1. tetragonal Y2O2Te [I4/mmm]: HSE06 hybrid DFT net spin moment 0.00 μB per atom
2. orthorhombic AuAgS [Cmcm]: DFT-LDA (remark: doubtful: it relaxed to a cell whose proportions differ from the given one's by over 8%) lowest Γ-point phonon frequency excluding acoustic modes (imaginary reported as negative) 29.86 cm⁻¹
3. orthorhombic Ni13Fe2La3 [Cmmm]: r2SCAN meta-GGA density 8.34 g/cm^3, decomposition energy (negative if stable) 6 meV atom⁻¹, crystal binding energy relative to isolated atoms 4.75 eV/atom, electronic DOS g(EF) 0.58 per eV per atom
4. PSBr3 [Pa-3]: r²SCAN+D4 net spin moment 0.00 μB per atom
5. Na2SiB3 [R-3m]: DFT (PBE) density 1.98 g/cm^3, decomposition energy (negative if stable) 56 meV atom⁻¹, crystal binding energy relative to isolated atoms 4.27 eV/atom
6. orthorhombic ordered Sn0.25Si0.75 [Fmm2]: MACE-MPA-0 (machine-learned potential) volume per atom 25.2 A^3/atom
7. tetragonal AgLu2 [I4/mmm]: r2SCAN meta-GGA density 10.26 g/cm^3, decomposition energy (negative if stable) 43 meV atom⁻¹, crystal binding energy relative to isolated atoms 4.01 eV/atom, electronic DOS g(EF) 0.65 per eV per atom
8. orthorhombic AuLiF4 [Ibam]: r²SCAN+rVV10 volume per atom 12.3 A^3/atom; vs experiment: AuLiF4 (C2/c): volume 12.22 Å³/atom (diffraction)